First-principles data

MnTe (F-43m) by r2SCAN+rVV10 => volume 30.9 Å³ per atom [experiment: MnTe (P63/mmc): volume 25.70 Å³/atom (300 K, diffraction)]
Ta3Pd2 (R-3m) by r2SCAN+rVV10 => formation energy -0.05 eV per atom
bismuth oxyselenide (I4/mmm), at a pressure of 10 GPa by DFT-PBEsol (remark: without LO-TO splitting) => highest zone-center phonon frequency 480 cm⁻¹
Sr2TiIrO6 (C2/m) by r2SCAN+D3(BJ) => volume 11.9 Å³ per atom
lanthanum fluoride selenide (R-3m) by SevenNet-0 (machine-learned potential) => formation energy -2.95 eV per atom
Ti3Sn7O20 (Cmmm) by Boltzmann equation in r2SCAN => share of the lattice thermal conductivity that is tunnelling between modes at 300 K by the Boltzmann equation in r2SCAN 5.13 %, ratio of the best direction's lattice thermal conductivity to the worst's at 300 K by the Boltzmann equation in r2SCAN 1.28, lattice thermal conductivity in its worst direction at 300 K by the Boltzmann equation in r2SCAN 14.60 W/(m K), mean width of the phonons, as a share of their frequency, in r2SCAN at 300 K 1.5 %, mean lattice thermal conductivity at 300 K by the Boltzmann equation in r2SCAN 16.27 W/(m K)
Mg2SiO4 (Fd-3m) by DFT-r2SCAN => lattice thermal conductivity in its best direction at 300 K by the Boltzmann equation in r2SCAN 33.37 W/(m K), rise in the lattice thermal conductivity in r2SCAN at 300 K with one isotope of each element 3.4 %
Y3InN (Pm-3m) by DFT-r2SCAN (remark: metallic, and in good metals electrons carry most of the heat) => electronic thermal conductivity by Wiedemann Franz at 300 K 29 W/(m K), bulk over shear modulus 1.32, longitudinal sound speed 5.60 km/s, transverse sound speed 3.44 km/s, mean sound speed 3.79 km/s, Debye temperature 402 K, minimum lattice thermal conductivity 0.88 W/(m K)
Y5AlGe5 (Cmcm) by DFT-r2SCAN => mean Bader basin volume (Y) 16.8 Å³, mean Bader basin volume (Al) 18.1 Å³, mean Bader basin volume (Ge) 28.1 Å³
HfV2P (Cmcm), (110) surface, 12.6 Å film by DFT-r2SCAN => surface energy 2.78 J/m²
Mg5CdO6 (C2/m), interstitial hydrogen (H_i), at the defect's most favorable μ limit by r2SCAN with HSE06 band edges => formation energy with Fermi level in mid gap 1.69 eV
Mg3HfZn4 (I4/mmm) by DFT-r2SCAN (remark: metallic, and in good metals electrons carry most of the heat) => bulk over shear modulus 1.87, longitudinal sound speed 4.40 km/s, transverse sound speed 2.46 km/s, mean sound speed 2.73 km/s, Debye temperature 315 K, minimum lattice thermal conductivity 0.77 W/(m K)
LaPdZnAl2 (Imm2) by DFT-r2SCAN (remark: metallic, and in good metals electrons carry most of the heat) => bulk over shear modulus 2.56, longitudinal sound speed 4.70 km/s, transverse sound speed 2.38 km/s, mean sound speed 2.67 km/s, Debye temperature 292 K, minimum lattice thermal conductivity 0.71 W/(m K)
titanium monofluoride (R-3m), +2% equibiaxial strain in (0001) by r2SCAN+D3(BJ) => lattice constant a 3.003 Å, lattice constant c 20.26 Å, density 4.210 g/cm³, mean distance to the nearest neighbour 2.105 Å, shortest distance from F to its first shell of neighbours 2.105 Å, longest distance from F to its first shell of neighbours 2.105 Å
In3Al2Sb2As3 (Imm2) by DFT-HSE06 => calculated smallest direct gap 0.626 eV
Y3Au4In7 (C2/m) by DFT-r2SCAN => resistivity times mean free path along worst axis 40.1 ×10⁻¹⁶ Ω m²